1. double perovskite Ba₂ScTaO₆ (Fm3̄m): r²SCAN calculated least direct gap 3.63 eV, calculated band gap with spin-orbit coupling 3.56 eV [measured: band gap = 4.66 eV (powder, diffuse reflectance)]
2. Rb₇Cu₃O₈ (P1): r²SCAN electron mass (along c) 5.1 m_e, electron mass (at 11° from [1−10]) 30 m_e
3. CaLa₂O₄ (Pnma): r²SCAN field gradient Vzz (Ca) 2.55 ×10²¹ V/m², field gradient's asymmetry (Ca) 0.10, quadrupole coupling size (Ca) 2.52 MHz, highest NQR line (Ca) 0.539 MHz
4. Hf4S3Se3Te2 (P3m1), neutral Hf vacancy (site 1 of 4), 36-atom cell: r2SCAN+D3(BJ) density of states within about 0.4 eV of the Fermi level 0.312 states/eV per atom